Calculated properties

Crystal	Symmetry	Functional	Average linear CTE at room temperature [10⁻⁶/K]	Thermodynamic Grüneisen parameter γth at room temperature	Molar heat capacity at constant pressure and 300 K [J/(mol K)]	Standard entropy at 298.15 K [J/(mol K)]	measured
ILi	Fm-3m	GGA-PBEsol	45.73	2.023	51.78	82.82	linear thermal expansion coefficient = 59 10⁻⁶/K (NaCl structure, 298 K, dilatometer), Grüneisen parameter = 2.22 (298.15 K, thermodynamic), heat capacity = 51.04 J/(mol K) (298 K), standard entropy = 86.7 J/(mol K) (cubic, 298 K)